Computed values

- 2H delafossite copper(I) chromite, temperature: 300, grain: 1000: r2SCAN+U (remark: without scattering by spins) lattice thermal conductivity in its best direction at 300 K by the Boltzmann equation in r2SCAN+U 79.84 W/(m K), mean lattice thermal conductivity with one isotope of each element at 300 K by the Boltzmann equation in r2SCAN+U 71.21 W/(m K), lattice thermal conductivity along a at 300 K by the Boltzmann equation in r2SCAN+U 63.89 W/(m K), lattice thermal conductivity along b at 300 K by the Boltzmann equation in r2SCAN+U 63.89 W/(m K), lattice thermal conductivity along c at 300 K by the Boltzmann equation in r2SCAN+U 79.84 W/(m K); vs observed: CuCrO2 (R-3m): thermal conductivity = 5.5 W/(m K) (polycrystal, 300 K)
- Mg6VO7 (R-3), temperature: 300, grain: 20: r2SCAN+U (remark: without scattering by spins) lattice thermal conductivity in its best direction at 300 K by the Boltzmann equation in r2SCAN+U 27.39 W/(m K), mean lattice thermal conductivity with one isotope of each element at 300 K by the Boltzmann equation in r2SCAN+U 28.89 W/(m K), lattice thermal conductivity along a at 300 K by the Boltzmann equation in r2SCAN+U 27.28 W/(m K), lattice thermal conductivity along b at 300 K by the Boltzmann equation in r2SCAN+U 27.28 W/(m K), lattice thermal conductivity along c at 300 K by the Boltzmann equation in r2SCAN+U 27.39 W/(m K)